DFT results

With r²SCAN, we obtain for rhombohedral ZnNi16La2 (space group No. 160) a cell volume per atom of 12.9 Å³/atom. Calculations on WSn2S4Se2 (space group P-6m2) with rev-vdW-DF2 yield a cell volume per atom of 22.7 Å³/atom. With PBEsol, we obtain for AlMn2B2 MAB phase a cell volume per atom of 8.8 Å³/atom. In the lab, it shows a volume of 9.35 Å³/atom (diffraction). With r²SCAN, we obtain for rhombohedral V11Ti2 (space group No. 166) a cell volume per atom of 14.3 Å³/atom. Calculations on CuAl4Sb3Te2 (space group I-4m2) with r²SCAN yield a cell volume per atom of 28.6 Å³/atom. Calculations on hexagonal IrRu2 (space group No. 187) with HSE06 yield a cell volume per atom of 13.5 Å³/atom. Calculations on orthorhombic GeSi5C2 (space group No. 38) (at 1.5 GPa) with LDA yield a cell volume per atom of 14.7 Å³/atom. With r²SCAN, we obtain for Ag5CuF8 (space group I-4) a cell volume per atom of 13.1 Å³/atom. With r²SCAN, we obtain for monoclinic GaScO3 (space group No. 12) (no spin) a cell volume per atom of 11.8 Å³/atom. With r2SCAN+D3(BJ)-ATM, we obtain for rhombohedral Al3PdZr2 (space group No. 166) a cell volume per atom of 17.2 Å³/atom. Calculations on Sr2Ti2O5 (space group P4/mmm) with r2SCAN+U yield a cell volume per atom of 13.3 Å³/atom. With PBEsol, we obtain for orthorhombic Hg6Se4TeS (space group No. 21) a cell volume per atom of 29.3 Å³/atom. Calculations on orthorhombic In6ZnMg5 (space group No. 71) with r²SCAN yield a cell volume per atom of 22.2 Å³/atom. Calculations on cubic PuLiRb2F6 (space group No. 225) with r²SCAN yield a cell volume per atom of 16.4 Å³/atom. With PBEsol+D3, we obtain for In4As2PSb (space group I-4) (+2% biaxial strain in the (001) plane) a cell volume per atom of 28.6 Å³/atom. With r²SCAN, we obtain for tetragonal Ga5Mn2Y (space group No. 139) a cell volume per atom of 16.7 Å³/atom. With r2SCAN+rVV10, we obtain for triclinic C18H15NO4 (space group No. 2) a cell volume per atom of 8.9 Å³/atom. With optB88-vdW, we obtain for orthorhombic PdTe2 (space group No. 58) a cell volume per atom of 27.1 Å³/atom. Experiment gives PdTe2 (P-3m1) a volume of 23.90 Å³/atom (113 K, diffraction). With PBEsol, we obtain for hexagonal Al6IrSi2 (space group No. 189) a cell volume per atom of 15.9 Å³/atom. Calculations on MgHf2Co2 (space group P4/mbm) with r²SCAN yield a cell volume per atom of 16.7 Å³/atom. With r²SCAN, we obtain for monoclinic InAlW2S8 (space group No. 8) a cell volume per atom of 20.1 Å³/atom. Calculations on monoclinic Ga2SrP2 (space group No. 10) with r²SCAN yield a cell volume per atom of 22.4 Å³/atom. With r²SCAN, we obtain for cubic MoMn3N4 (space group No. 215) a cell volume per atom of 12.2 Å³/atom. With TM, we obtain for cubic Zn3PbSe4 (space group No. 215) a cell volume per atom of 26.1 Å³/atom.